## UAsTe (I4/mmm, Z = 4)
Experimental results
volume of the unit cell: 296.9 Å³

## C3H7O2N (P212121, 52 atoms per cell, 81 K, diffraction)
Experimental results
volume of the unit cell: 431.1 Å³

## Ca3Pd (Pnma, 16 atoms per cell, cell quoted from ICSD 619504)
Experimental results
volume of the unit cell: 511.9 Å³

## Mn3C (Pnma, 16 atoms per cell, experimental cell quoted in Table S5)
Experimental results
volume of the unit cell: 155.8 Å³

## HoMn2 (MgZn2 type (C14), P63/mmc, Z = 4)
Experimental results
volume of the unit cell: 212.3 Å³

## Na (bcc, Im-3m, 2 atoms per cell)
Experimental results
volume of the unit cell: 78.99 Å³

## VBr2 (CdI2 type, P-3m1, 3 atoms per cell)
Experimental results
volume of the unit cell: 75.99 Å³

## Ni(OH)2 (β, P-3m1, Z = 1)
Experimental results
volume of the unit cell: 38.78 Å³

## SrCd (Pm-3m, Z = 1, diffraction)
Experimental results
volume of the unit cell: 64.14 Å³

## Si (BC8, Ia-3, 16 atoms per cell, phase formed at high pressure)
Experimental results
volume of the unit cell: 292.8 Å³

## PuTe (NaCl type, Fm-3m, Z = 4)
Experimental results
volume of the unit cell: 232.6 Å³

## Mn5Si3 (hexagonal, P63/mcm, 16 atoms per cell)
Experimental results
volume of the unit cell: 199 Å³